Calculated properties

Li2HF (C2/m) was studied in PET-OMAD-S (machine-learned potential) (remark: doubtful), where its average linear thermal expansion coefficient at 300 K equals 35.55 ppm/K, its Grüneisen parameter at 300 K equals 1.581, its constant-pressure heat capacity at 300 K equals 69.64 J/(mol K) and its standard entropy at 298.15 K equals 52.80 J/(mol K). BaZnAsF (P4/nmm) was studied in GGA-PBEsol, where its average linear thermal expansion coefficient at 300 K equals 16.36 ppm/K, its Grüneisen parameter at 300 K equals 1.432, its constant-pressure heat capacity at 300 K equals 96.92 J/(mol K) and its standard entropy at 298.15 K equals 145.36 J/(mol K). Within PET-OMAD-S (machine-learned potential), Mo6IrPt (Pm-3) is found to have an average linear thermal expansion coefficient at 300 K of 7.343 ppm/K, a Grüneisen parameter at 300 K of 2.323, a constant-pressure heat capacity at 300 K of 192.32 J/(mol K) and a standard entropy at 298.15 K of 275.44 J/(mol K). thortveitite-type Y2Si2O7 was studied in GGA-PBEsol, where its average linear thermal expansion coefficient at 300 K equals 1.108 ppm/K, its Grüneisen parameter at 300 K equals 0.211, its constant-pressure heat capacity at 300 K equals 190.4 J/(mol K) and its standard entropy at 298.15 K equals 186.9 J/(mol K). As measured, it has a linear thermal expansion coefficient of 4.73 10⁻⁶/K (powder, 298.15 to 1773.15 K, high-temperature X-ray diffraction). Within GGA-PBEsol, hexagonal diamond Si (P63/mmc) is found to have an average linear thermal expansion coefficient at 300 K of 1.917 ppm/K, a Grüneisen parameter at 300 K of 0.326, a constant-pressure heat capacity at 300 K of 20.00 J/(mol K) and a standard entropy at 298.15 K of 19.89 J/(mol K). Experiment gives Si (Fd-3m) a linear thermal expansion coefficient of 2.6 10⁻⁶/K (300 K) and a heat capacity of 20 J/(mol K) (300 K). Experiment gives Si (diamond, Fd-3m) a Grüneisen parameter of 0.44 and a standard entropy of 18.8 J/(mol K) (298 K). Within PET-OMAD-S (machine-learned potential), CaCdF4 (P4/mmm) is found to have an average linear thermal expansion coefficient at 300 K of 18.55 ppm/K, a Grüneisen parameter at 300 K of 1.934, a constant-pressure heat capacity at 300 K of 138.00 J/(mol K) and a standard entropy at 298.15 K of 155.70 J/(mol K). Ti4Ni3PtGe4 (P-43m) was studied in GGA-PBEsol, where its average linear thermal expansion coefficient at 300 K equals 7.769 ppm/K, its Grüneisen parameter at 300 K equals 1.526, its constant-pressure heat capacity at 300 K equals 275.4 J/(mol K) and its standard entropy at 298.15 K equals 322.6 J/(mol K). Within GGA-PBEsol, wurtzite AlP (P63mc) is found to have an average linear thermal expansion coefficient at 300 K of 2.280 ppm/K, a Grüneisen parameter at 300 K of 0.354, a constant-pressure heat capacity at 300 K of 41.32 J/(mol K) and a standard entropy at 298.15 K of 43.08 J/(mol K). When AlP (F-43m) is measured, the linear thermal expansion coefficient is 4.5 10⁻⁶/K (300 K) and the heat capacity is 10 cal/(mol K) (298 K). When AlP (zincblende, F-43m) is measured, the standard entropy is 47.3 J/(mol K) (298.15 K). OsRuSe4 (P21/c) was studied in r2SCAN meta-GGA, where its average linear thermal expansion coefficient at 300 K equals 7.022 ppm/K, its Grüneisen parameter at 300 K equals 1.581, its constant-pressure heat capacity at 300 K equals 139.26 J/(mol K) and its standard entropy at 298.15 K equals 166.20 J/(mol K). Y3MgPt4Sb4 (P-43m) was studied in GGA-PBEsol, where its average linear thermal expansion coefficient at 300 K equals 10.21 ppm/K, its Grüneisen parameter at 300 K equals 1.849, its constant-pressure heat capacity at 300 K equals 295.0 J/(mol K) and its standard entropy at 298.15 K equals 463.9 J/(mol K). Within r2SCAN meta-GGA, RuAl (R-3m) is found to have an average linear thermal expansion coefficient at 300 K of 7.610 ppm/K, a Grüneisen parameter at 300 K of 1.802, a constant-pressure heat capacity at 300 K of 45.78 J/(mol K) and a standard entropy at 298.15 K of 50.84 J/(mol K). Within GGA-PBEsol, ScPd (Pm-3m) is found to have an average linear thermal expansion coefficient at 300 K of 13.44 ppm/K, a Grüneisen parameter at 300 K of 2.161, a constant-pressure heat capacity at 300 K of 50.04 J/(mol K) and a standard entropy at 298.15 K of 79.92 J/(mol K). Within r2SCAN meta-GGA, hcp Os is found to have an average linear thermal expansion coefficient at 300 K of 4.819 ppm/K, a Grüneisen parameter at 300 K of 2.224, a constant-pressure heat capacity at 300 K of 24.25 J/(mol K) and a standard entropy at 298.15 K of 32.10 J/(mol K). Experiment gives it a linear thermal expansion coefficient of 4.6 10⁻⁶/K (293 to 313 K), a Grüneisen parameter of 2 (close-packed), a heat capacity of 24.7 J/(mol K) (hcp, 273 K) and a standard entropy of 32.6 J/(mol K) (hcp, 298 K). Within PET-OMAD-S (machine-learned potential), rock-salt RbI (Fm-3m) is found to have an average linear thermal expansion coefficient at 300 K of 44.64 ppm/K, a Grüneisen parameter at 300 K of 1.702, a constant-pressure heat capacity at 300 K of 52.96 J/(mol K) and a standard entropy at 298.15 K of 120.54 J/(mol K). Experimentally, RbI (Fm-3m) has a linear thermal expansion coefficient of 39.7 10⁻⁶/K (NaCl structure, 298 K, X-ray camera), a Grüneisen parameter of 1.5 (expansion), a heat capacity of 12.5 cal/(mol K) (298 K) and a standard entropy of 118 J/(mol K) (cubic, 298 K). Within PET-OMAD-S (machine-learned potential), HfGe (Fm-3m) is found to have an average linear thermal expansion coefficient at 300 K of 8.446 ppm/K, a Grüneisen parameter at 300 K of 1.513, a constant-pressure heat capacity at 300 K of 47.78 J/(mol K) and a standard entropy at 298.15 K of 68.76 J/(mol K). Within GGA-PBEsol, InS (Pnnm) (remark: doubtful: it relaxed to a cell whose proportions differ from the given one's by over 8%) is found to have an average linear thermal expansion coefficient at 300 K of 2.946 ppm/K, a Grüneisen parameter at 300 K of 0.137, a constant-pressure heat capacity at 300 K of 46.56 J/(mol K) and a standard entropy at 298.15 K of 71.16 J/(mol K). As measured, it has a heat capacity of 48.1 J/(mol K) (298 K) and a standard entropy of 67 J/(mol K) (298.15 K).